Formula & Space group & System & Method & Remark & Result & measured \\
\hline
silver zinc indium telluride AgZnInTe$_3$ & No. 8 & F incorporated on the Te sublattice (F$_{Te}$), 2a position with (x, y, z) = (0.49, 0, 0.25) & HSE06 & - & transition level above valence band (+1/-1) 0.72 eV; transition level below conduction band (+1/-1) 0.30 eV & - \\
verbeekite (palladium diselenide) & - & (110) surface, outermost layer a half layer of Pd, subsurface Se & r2SCAN & - & outer atoms move out from slab middle (Pd) -1.31 Å & - \\
intermetallic CaMg$_2$Cu$_2$ & No. 139 & neutral Cu self-interstitial (Cu$_{i}$), 25-atom supercell & optB88-vdW & - & density of states within about 0.4 eV of the Fermi level 0.460 states/eV per atom & - \\
potassium lithium gallium fluoride K$_2$LiGaF$_6$ & No. 225 & F-site vacancy (V$_{F}$) & r2SCAN with HSE06 band edges & - & zero phonon line (hole capture at charge 0) 6.19 eV; relaxation energy (hole capture at charge 0) 2.39 eV; mean phonon energy (hole capture at charge 0) 45 meV; lower bound on the Huang Rhys factor (hole capture at charge 0) 53.1; classical barrier to nonradiative capture (hole capture at charge 0) 1.51 eV; emission peak if radiative (hole capture at charge 0) 3.80 eV & - \\
Ca$_3$Ni$_6$SiB$_2$ & No. 166 & - & r2SCAN & - & density 5.41 g/cm³; energy above competing phases 2 meV/atom; cohesive energy 4.68 eV/atom; states at Fermi level 0.39 per eV per atom & - \\
Ca4IrAg & C2/c & - & r2SCAN & - & interband ε2 (0.5 eV) 60; interband ε2 (0.75 eV) 45; interband ε2 (1 eV) 31; interband ε2 (1.25 eV) 23; interband ε2 (1.5 eV) 17; interband ε2 (2 eV) 9.8 & - \\
C$_{10}$H$_6$Br$_6$HgN$_2$ & No. 12 & - & r2SCAN+rVV10 & - & formation energy -0.01 eV per atom & - \\
C$_6$H$_4$CdN$_4$S$_2$ & No. 11 & p-type carriers & r2SCAN+SOC & - & Seebeck coefficient at 600 K (doping 1e+18 per cm³) 738 μV/K; Seebeck coefficient at 600 K (doping 1e+19 per cm³) 540 μV/K; Seebeck coefficient at 600 K (doping 1e+20 per cm³) 343 μV/K; Seebeck coefficient at 600 K (doping 1e+21 per cm³) 149 μV/K & - \\
intermetallic La$_3$Pd$_2$Pt$_7$ & No. 166 & - & r2SCAN & - & absorption of a small sphere in water (400 to 700 nm) 14 μm²/μm³; absorption of a small sphere in water (700 to 1350 nm) 4.3 μm²/μm³ & - \\
ZrSeTe & C2/m & +0.8% uniaxial strain along [100] & rVV10 & - & density of states within about 0.2 eV of the Fermi level 0.167 states/eV per atom; energy relative to the unstrained cell 0.195 meV/atom; uniaxial stress, positive in tension 0.259 GPa & - \\
ordered Mg$_{0.5}$Cd$_{0.5}$O & No. 166 & under biaxial strain of +1.6% in the (0001) plane & PET-OMAD-S (machine-learned potential) & - & mean lattice thermal conductivity at 300 K 5.976 W/(m K); lattice thermal conductivity across the c axis at 300 K 6.068 W/(m K); lattice thermal conductivity along the c axis at 300 K 5.792 W/(m K); mean lattice thermal conductivity at 300 K with a single isotope of each element 6.081 W/(m K) & - \\
strontium rhodium zinc arsenide Sr$_2$Rh$_4$ZnAs$_3$ & No. 115 & - & r2SCAN & - & phonon-limited resistivity at 300 K 52.0 μΩ cm & - \\
B$_3$P$_2$Sb & No. 156 & - & LDA & doubtful: the gap is so narrow that the bands may be crossed or inverted & calculated smallest direct gap 1.472 eV & - \\
SrRu2AsP & I4mm & - & r2SCAN & - & nearest neighbours (Ru–P) 2.30 Å; nearest neighbours (Ru–As) 2.42 Å; nearest neighbours (Sr–As) 3.32 Å & - \\
MgMnTiS4 & Imma & - & r2SCAN & - & mean Bader basin volume (Mg) 6.5 Å³; mean Bader basin volume (Mn) 11.0 Å³; mean Bader basin volume (Ti) 9.2 Å³; mean Bader basin volume (S) 28.4 Å³ & - \\
ScNi2B4 & Immm & - & r2SCAN & - & mean Bader basin volume (Sc) 8.4 Å³; mean Bader basin volume (Ni) 10.2 Å³; mean Bader basin volume (B) 8.2 Å³ & - \\
thallium iron chloride Tl$_4$FeCl$_6$ & No. 9 & - & r2SCAN+U+rVV10 & - & magnetic moment 0.00 μB per atom & - \\
NH4NaPO3F·H2O & Pc & - & r2SCAN+rVV10 and r2SCAN & signs depend on the cell's orientation & piezoelectric strain coefficient (d11) 1.1 pC/N; piezoelectric strain coefficient (d12) 0.5 pC/N; piezoelectric strain coefficient (d13) -4.3 pC/N; piezoelectric strain coefficient (d15) -1.2 pC/N; piezoelectric strain coefficient (d24) 3.1 pC/N; piezoelectric strain coefficient (d26) 0.1 pC/N & - \\
zinc-blende indium monoarsenide & - & Be incorporated on the In sublattice (Be$_{In}$), in the growth regime where the defect forms most readily & r2SCAN+rVV10 with HSE06 band edges & - & formation energy with Fermi level at valence band top (charge 0) 0.76 eV; formation energy with Fermi level at valence band top (charge -1) 0.78 eV & - \\
intermetallic AuIn$_2$ & No. 15 & - & PBEsol & - & volume 21.7 Å³ per atom & AuIn2 (Fm-3m): volume = 22.91 Å³/atom (diffraction) \\
intermetallic Sc$_4$Co$_2$Ga$_5$ & No. 10 & - & r2SCAN & - & volume 17.2 Å³ per atom & - \\
ordered Ga$_{0.875}$Al$_{0.125}$As & No. 216 & - & r2SCAN & - & shear modulus 47.3 GPa; Young's modulus 117 GPa; Poisson ratio 0.23; density 5.08 g/cm³; hydrostatic bulk modulus 72.8 GPa; universal anisotropy index 0.44 & - \\
strontium gadolinium ruthenium oxide Sr$_2$GdRuO$_6$ & No. 12 & - & r2SCAN & - & volume 13.9 Å³ per atom & - \\
NaH3Se2O6 & P21/c & - & r2SCAN & - & electron density of states mass 2.8 m_e; effective density of conduction states at 300 K 1.2e+20 per cm³; distance to the next conduction band 0.17 eV; hole mass 5.1 m_e; hole density of states mass 9.7 m_e; effective density of valence states at 300 K 7.6e+20 per cm³ & - \\